Task: estimate the r2SCAN+rVV10 result for Fm-3m K2SnCl6(100) on Fm-3m SrTe(100).
Answer: work of separation W_sep 0.251 J/m^2, minimum distance across the interface d_min 3.14 angstrom and interface dipole -1.34 eV

Task: estimate the r2SCAN+rVV10 result for Ce2TeSe3 (space group Pma2).
Answer: product of resistivity and electron mean free path along the least favourable axis 644 ×10⁻¹⁶ Ω m² and current spin polarization -23 %

Task: estimate the DFT-PBEsol result for Ga2AlPAs2 (space group P3m1).
Answer: a-axis lattice constant 3.957 angstrom, lattice parameter c 9.687 angstrom, crystal density 4.390 g/cc, average nearest-neighbor distance 2.406 angstrom, minimum first-shell distance around P 2.366 angstrom and longest P–neighbour distance in the first coordination sphere 2.399 angstrom

Q: What does HISS give for NbRh4Al5(110) surface (space group P4/mmm) (8.3 Å thick film)?
A: The near-Fermi-level density of states (DOS, window half-width ≈ 0.2 eV) is 0.368 states/eV per atom.

Q: What does DFT (r2SCAN) give for La2Mg16Rh (space group R3m)?
A: The free-carrier plasma frequency is 2.68 eV, the Fermi-surface rms average of vF is 3.51 ×10⁵ m/s, the λ × ρ0 is 25.9 ×10⁻¹⁶ Ω m², the minimum unscreened plasma frequency is 2.29 eV, the maximum plasma frequency is 3.33 eV and the ρλ product along the best axis is 18.0 ×10⁻¹⁶ Ω m².

Q: What does DFT-PBEsol give for LiZrSe2 (space group P-3m1)?
A: The formation energy is -1.41 eV atom⁻¹.

Task: estimate the LAK result for cubic RbNiF3 (space group Pm-3m).
Answer: largest local spin magnetic moment μ_spin 1.736 Bohr magnetons

Task: estimate the HSE06+SOC result for La3Ge3Cl2 (space group C2/m).
Answer: electrical conductivity per relaxation time σ/τ of the undoped material in its most conductive direction at 300 K 200 ×10¹⁸ per Ω m s, electrical conductivity per relaxation time σ/τ of the undoped material in its most conductive direction at 600 K 200 ×10¹⁸ per Ω m s, electrical conductivity per relaxation time σ/τ of the undoped material in its most conductive direction at 900 K 200 ×10¹⁸ per Ω m s, σ/τ (no doping, second principal direction, T = 300 K) 49 ×10¹⁸ per Ω m s, σ/τ (no doping, second principal direction, T = 600 K) 48 ×10¹⁸ per Ω m s and σ/τ (no doping, second principal direction, T = 900 K) 48 ×10¹⁸ per Ω m s

Task: estimate the DFT (r2SCAN) result for Ca4AlSn3 (space group I4/mcm).
Answer: wavelength at the reflectance minimum 720 nm and reflectance at the dip 45 %

Q: What does DFT (LDA) give for cubic ZnS?
A: The direction-averaged optical dielectric constant is 6.160, the polarization-averaged long-wavelength refractive index is 2.482 and the birefringence (ne − no) is 0.000.
Measurements on it find an electronic permittivity of 5 (zincblende) and a refractive index of 2.364 (at 600 nm, minimum deviation in a prism). Measurements on ZnS (wurtzite, P63mc) find a size of the birefringence of 0.004 (single crystal, at 1400 nm).

Task: estimate the r2SCAN+rVV10 result for C5H14AsNO4 (space group P21).
Answer: electron occupation of the 2p subshell per carbon atom 3.1, VBM-referenced center of mass of the occupied C 2p partial DOS -3.61 eV, electron occupation of the 1s subshell per hydrogen atom 0.6, VBM-referenced center of mass of the occupied H 1s partial DOS -4.44 eV, electron occupation of the 4s subshell per arsenic atom 0.6 and VBM-referenced center of mass of the occupied As 4s partial DOS -8.42 eV

Q: What does r2SCAN+rVV10 give for cubic GeTe(110) on top of rhombohedral AlF3(10-14)?
A: The work of separation W_sep is 0.320 J/m^2, the minimum distance across the interface d_min is 2.57 angstrom and the interface dipole is -1.66 eV.

Q: What does r2SCAN+SOC give for ScMnRhPd (space group F-43m)?
A: The orbital moment of Mn for a-axis magnetisation is 0.005 Bohr magnetons, the orbital moment of Rh for a-axis magnetisation is 0.018 Bohr magnetons and the orbital moment of Pd for a-axis magnetisation is 0.014 Bohr magnetons.

Task: estimate the r2SCAN with HSE06 band edges result for the Si(100)/Hf3Si2 interface.
Answer: n-type Schottky barrier height 0.229 eV and p-type Schottky barrier height 0.890 eV

Task: estimate the DFT-PBEsol result for CoAl2 (space group Fm-3m).
Answer: highest Γ-point phonon frequency of the simulation cell 340.9 cm⁻¹, polycrystalline Poisson's ratio ν (Hill average) 0.323, longitudinal wave speed cL in a polycrystal 6.724 km/s, polycrystalline transverse sound velocity 3.440 km/s and Debye temperature derived from elastic moduli 468.7 K

Task: estimate the r2SCAN+rVV10 result for Pb2Pa2O7(111) surface (space group Fd-3m) (remark: may be polar).
Answer: surface energy σ 1.36 J/m^2

Task: estimate the DFT (r2SCAN) result for KZn(CO3)F (space group P-6c2).
Answer: stiffness coefficient c11 103 GPa, stiffness coefficient c12 45.0 GPa, stiffness coefficient c13 41.6 GPa, stiffness coefficient c33 97.0 GPa and stiffness coefficient c44 15.9 GPa

Q: What does r2SCAN+rVV10 give for Na2Ga2Te3S (space group C2)?
A: The valence-band separation Ev1 − Ev2 is 0.45 eV.

Q: What does G0W0@r2SCAN give for KHgSb (space group P63/mmc)?
A: The G0W0/r2SCAN relative band narrowing at EF is -15 %, the width of the occupied bands in r²SCAN-based single-shot GW is 5.68 eV and the Z(EF) from r2SCAN-based G0W0 is 0.747.

Task: estimate the hybrid DFT (HSE06) result for HfPt2Se6 (space group C2/m).
Answer: computed band gap 1.08 eV

Q: What does DFT (r2SCAN) give for TiNb2Zn (space group P4mm)?
A: The unscreened free-electron (Drude) plasma energy is 3.94 eV, the minimum Drude plasma frequency over polarization directions is 3.04 eV, the lowest plasmon energy ħω_pl is 18.70 eV, the plasmonic FOM (−Re ε/Im ε) at 633 nm is 0.13, the total solar absorptance of an opaque surface is 37 % and the luminous transmittance T_lum for a 10 nm thin film is 19 %.

Q: What does hybrid DFT (HSE06) give for AgPd2S3 (space group P-3m1)?
A: The computed band gap is 0.54 eV.

Task: estimate the DFT (r2SCAN) result for CaCuSeF (space group P4/nmm).
Answer: cv at 298 K 0.461 J/(g K)

Task: estimate the DFT (r2SCAN) result for TiSHI (space group R3m).
Answer: hole conductivity effective mass (directional harmonic mean) 1.238 m_e

Task: estimate the r2SCAN+U result for Ba3Np2VO9 (space group Cc).
Answer: distance between the nearest vanadium and oxygen atoms 1.98 angstrom, distance between the nearest neptunium and oxygen atoms 2.10 angstrom and distance between the nearest barium and oxygen atoms 2.78 angstrom

Q: What does DFT (r2SCAN) give for CaMn2As2(11-21) surface (space group P-3m1) (Mn-terminated, with As beneath)?
A: The surface energy σ is 1.19 J/m^2.

Task: estimate the HSE06, as a correction to r2SCAN+rVV10 result for the (100) surface of InSbO2F4 (space group P2/c).
Answer: surface ionization potential from the HSE06 hybrid functional 9.79 eV and depth of the HSE06 conduction band edge below the vacuum level at the most stable surface 6.65 eV

Task: estimate the r2SCAN+SOC result for CB electrons in RuTe2 (space group Pa-3) (remark: The undoped crystal's own electrons and holes change the coefficient by 10 μV/K or more up to 10¹⁸ per cm³ at 300 K, up to 10¹⁹ at 600 K and up to 10¹⁹ at 900 K, and the second set's often at heavier doping and lower temperature too. Those values hang on the gap, and on giving electrons and holes the same relaxation time. r2SCAN usually makes a gap too narrow. HSE06 gives these bands a gap of 0.72 eV).
Answer: Seebeck coefficient at 600 K and a carrier concentration of 1e+18 cm⁻³ -160 μV K⁻¹, Seebeck coefficient at 600 K and a carrier concentration of 1e+19 cm⁻³ -169 μV K⁻¹ and Seebeck coefficient at 600 K and a carrier concentration of 1e+20 cm⁻³ -83 μV K⁻¹

Q: What does r2SCAN+rVV10 give for NiRu3Sb12 (space group R-3)?
A: The electron occupation of the 5p subshell per antimony atom is 3.2 and the barycentre of the filled part of the Sb 5p band referenced to the Fermi energy is -2.75 eV.

Task: estimate the SCAN result for calcite CaCO3 (space group R-3c).
Answer: single-crystal elastic constant C33 90.6 GPa, single-crystal elastic constant C44 32.8 GPa and single-crystal elastic constant C66 43.8 GPa
Experimentally, it has a C33 of 85.2 GPa (calcite), a C44 of 33.5 GPa (calcite) and a C66 of 43.3 GPa (calcite, single crystal).

Task: estimate the DFT (r2SCAN) result for double perovskite Ba2MnWO6 (remark: not the ground state).
Answer: volume per atom 13.9 Å³ per atom

Q: What does DFT (r2SCAN) give for La3Fe2Ru4 (space group P-1)?
A: The average Bader volume per La atom is 19.7 Å^3, the average Bader volume per Fe atom is 14.3 Å^3 and the average Bader volume per Ru atom is 19.9 Å^3.